{"formula": "La3MgC", "sg": "Pm-3m", "xc": "DFT-r2SCAN", "density ρ [g/cm^3]": 5.04, "signed distance to the hull of all other phases (positive above) [meV atom⁻¹]": 53, "cohesive energy [eV per atom]": 4.35, "D(E_F) [per eV per atom]": 1.33}
{"formula": "monoclinic Pb₂MoO₅ (dilead molybdate)", "sg": "C2/m", "xc": "DFT-r2SCAN", "net spin moment [μB per atom]": 0.0}
{"formula": "monoclinic ordered Sc₀.₅Al₀.₅N", "sg": "C2/m", "case": "neutral scandium vacancy, biaxially strained by +1% in the (11-20) plane ({110} in cubic notation), cell of 36 atoms, elemental reference states", "xc": "PET-OMat-S (machine-learned potential)", "defect formation energy [eV]": 8.3}
{"formula": "orthorhombic NaAgY₂S₄", "sg": "Imma", "xc": "DFT-r2SCAN", "density ρ [g/cm^3]": 4.12, "signed distance to the hull of all other phases (positive above) [meV atom⁻¹]": 21, "cohesive energy [eV per atom]": 4.83}
{"formula": "In2TeSe2", "sg": "I41md", "xc": "r2SCAN with spin-orbit coupling", "r2SCAN spin splitting at the valence band maximum [meV]": 0.000, "α_R (VBM, r2SCAN) [eV Å]": 0.04, "CB-edge spin splitting Δ_c from r2SCAN [meV]": 5, "r²SCAN conduction-band-edge Rashba constant [eV Å]": 0.32, "proportion of conduction band edge spin polarization along one axis, r2SCAN meta-GGA [%]": 50}
{"formula": "tetragonal BaTe₆", "sg": "P4/mmm", "xc": "r2SCAN+rVV10", "average volume per atom [A^3/atom]": 37}
{"formula": "rhombohedral RbLaO₂", "sg": "R-3m", "xc": "DFT-PBEsol", "average volume per atom [A^3/atom]": 19, "measured": "volume = 19.82 Å³/atom (diffraction)"}
{"formula": "hexagonal LiNbB₄", "sg": "P6/mmm", "xc": "DFT-r2SCAN", "density ρ [g/cm^3]": 4.26, "signed distance to the hull of all other phases (positive above) [meV atom⁻¹]": 34, "D(E_F) [per eV per atom]": 0.09}